First-principles data

[r2SCAN+U] rhombohedral Al3CrO6 in R-3: mean atomic volume = 8.8 Å3/atom
[DFT-PBE] monoclinic LaYTa2O8 in P2: harmonic mean of the directional hole effective masses = 2.086 m₀
[DFT-r2SCAN] γ-ZrNiH3: formation energy from the elements = -0.48 eV/atom
[DFT-r2SCAN] cubic RhPdBe2 in Fm-3m: density ρ = 8.77 g/cc, signed distance to the hull of all other phases (positive above) = 12 meV/atom, cohesive energy per atom = 4.94 eV/atom, density of states at the Fermi level = 0.23 per eV per atom
[DFT-r2SCAN] NaSr2O in Cmme: density ρ = 2.33 g/cc, signed distance to the hull of all other phases (positive above) = 52 meV/atom, cohesive energy per atom = 3.32 eV/atom, density of states at the Fermi level = 0.45 per eV per atom
[DFT-r2SCAN] tetragonal LiAlSi2N4 in I-42m: calculated smallest valence-to-conduction band separation at the same k-point = 4.15 eV
[DFT-r2SCAN] Na2LiSbSe3 in P213: mean atomic volume = 25.0 Å3/atom
[VASP (PBEsol with hybrid band edges)] MoS2–WS2 alloy (20% WS2) doped with Ti to 10^20.05 cm⁻³ and grown at 1100 °C at anion share 0.5: acceptor ionisation energy = 0.365 eV, decimal logarithm of the solubility in atoms per cubic centimetre = 18.83, supersaturation expressed as a chemical potential difference = 0.586 eV
[DFT-r2SCAN] orthorhombic UCr2B6 in Immm: max. atomic moment = 1.46 Bohr magnetons, magnetization = 0.00 T, magnitude of the spin polarisation of the Fermi-level density of states = 0.0 %, magnetic energy difference ΔE = E_other − EFM (lowest-energy other order) = -13 meV per magnetic atom
[r2SCAN+U] monoclinic Fe11O16 in P2/m: mean atomic volume = 10.9 Å3/atom
[DFT-r2SCAN] Mo, (001) biaxial strain, ε = +1.6%: resistivity ρ at 300 K = 6.0 uOhm cm [measured: unstrained Mo (bcc, Im-3m): resistivity = 5.2 μΩ cm (273 K)]
[DFT-PBEsol] cubic Li2AgAl in F-43m: bulk elastic modulus = 57 GPa
[DFT-r2SCAN] beta-ScO(OH): static εr = 13.9
[r2SCAN+rVV10] rhombohedral Na3VOS3 in R3m: mean atomic volume = 19.5 Å3/atom [measured: Na3VOS3 (Cmc21): volume = 21.18 Å³/atom (diffraction)]
[GW (G0W0 from PBEsol)] wurtzite AlSb: calculated direct gap Eg,dir = 1.512 eV [measured: AlSb (F-43m): smallest direct gap = 2.22 eV (300 K)]
[DFT-r2SCAN] rhombohedral RbNaLi4Sb2 in R-3m: calculated Eg = 1.03 eV